DFT results

Sc6FeSe2 (P-62m), (10-10) surface, 12.7 Å film; PET-OMat-S (machine-learned potential); specific surface energy: 0.5 J/m^2
YRhP (I41md); r2SCAN meta-GGA (remark: metallic, and in good metals electrons carry most of the heat); K/G: 3.10; longitudinal acoustic velocity: 5.51 km/s; transverse sound velocity: 2.62 km/s; Debye velocity: 2.95 km/s; Debye characteristic temperature: 332 K; lower limit of lattice thermal conductivity: 0.86 W/(m K)
CaLa4Te5 (I4/mmm, no. 139); r2SCAN+rVV10; density of states at the Fermi level: 0.60 per eV per atom
Rb2Y3BO4N2 (R-3m, no. 166); an estimate of Ce³⁺'s light (PBEsol ΔSCF and a learned potential's force constants, scaled to measurement); predicted energy of the 5d–4f luminescence of Ce³⁺: 2.16 eV
hexagonal LaGa2(10-11) grown on cubic LuPd(110); r2SCAN+rVV10; work of separation: 1.93 J/m^2; minimum interfacial distance: 2.58 Å; work function of LaGa2 minus that of LuPd: 0.14 eV
Ca2Pt4InSi3 (P-4m2, no. 115); r2SCAN meta-GGA; C11: 170 GPa; C12: 80.9 GPa; C13: 120 GPa; C33: 196 GPa; C44: 44.6 GPa; C66: 12.2 GPa
In2MnTi2S6 (C2/m, no. 12); SevenNet-l3i5 (machine-learned potential); highest phonon frequency at q = 0 for the cell used in the calculation: 294.6 1/cm
Y2CoRu3 (R-3m, no. 166); r2SCAN meta-GGA; average Y Bader charge: 1.58 e; average Co Bader charge: -0.37 e; average Ru Bader charge: -0.93 e